crystal, space group, method, remark, result, experiment
hafnium iron lead oxide (HfFePb2O6), "Fm-3m, cubic", SevenNet-0 (machine-learned potential), -, elastic constant C11 107.0 GPa; elastic constant C12 114.8 GPa; elastic constant C44 54.02 GPa, -
PdAu3Sb6, P3m1, MACE-MPA-0 (machine-learned potential), -, elastic constant C11 88.41 GPa; elastic constant C12 83.51 GPa; elastic constant C13 73.18 GPa; elastic constant C33 80.83 GPa; elastic constant C44 0.87 GPa, -
strontium mercury copper arsenide (SrHgCu2As2), "P-3m1, trigonal", PET-OMat-S (machine-learned potential), -, elastic constant C11 118.0 GPa; elastic constant C12 62.05 GPa; elastic constant C13 44.72 GPa; elastic constant C33 57.21 GPa; elastic constant C44 -24.27 GPa, -
cesium tetrachloromercurate (Cs2HgCl4), "Pnma, orthorhombic", r2SCAN0, from a calculation that gave no moduli, elastic constant C11 32.4 GPa; elastic constant C12 7.6 GPa; elastic constant C13 6.6 GPa; elastic constant C33 11.6 GPa; elastic constant C44 -0.5 GPa; elastic constant C66 2.0 GPa, -
Cs3AuO, P63/mmc, DFT (PBEsol), -, elastic constant C11 22.33 GPa; elastic constant C12 7.11 GPa; elastic constant C13 3.37 GPa; elastic constant C33 27.75 GPa; elastic constant C44 -0.30 GPa, -
KTl2TaSe4, I-42m, DFT (PBEsol), -, elastic constant C11 52.88 GPa; elastic constant C12 9.58 GPa; elastic constant C13 8.98 GPa; elastic constant C33 32.86 GPa, -
thallium arsenic selenide (Tl3AsSe3), "R3m, rhombohedral", AM05, from a calculation that gave no moduli, elastic constant C11 17.7 GPa; elastic constant C12 16.5 GPa; elastic constant C13 13.8 GPa; elastic constant C33 19.8 GPa; elastic constant C44 4.0 GPa; elastic constant C66 0.6 GPa, "C11 33.9 GPa (acoustic velocity), C33 37.2 GPa (acoustic velocity), C44 8.15 GPa (acoustic velocity)"
ruthenium gallium hydride (RuGaH6), "R-3, rhombohedral", r2SCAN meta-GGA, doubtful: the cell is unstable against strain in DFT, elastic constant C11 -1361 GPa; elastic constant C12 1391 GPa; elastic constant C13 96.67 GPa; elastic constant C33 87.04 GPa; elastic constant C44 -932.3 GPa, -
Sn4Si2TeSe, "P-6m2, hexagonal", PET-MAD-S 1.6 (machine-learned potential), -, elastic constant C11 69.16 GPa; elastic constant C12 55.22 GPa; elastic constant C13 38.56 GPa; elastic constant C33 104.5 GPa; elastic constant C44 -8.42 GPa, -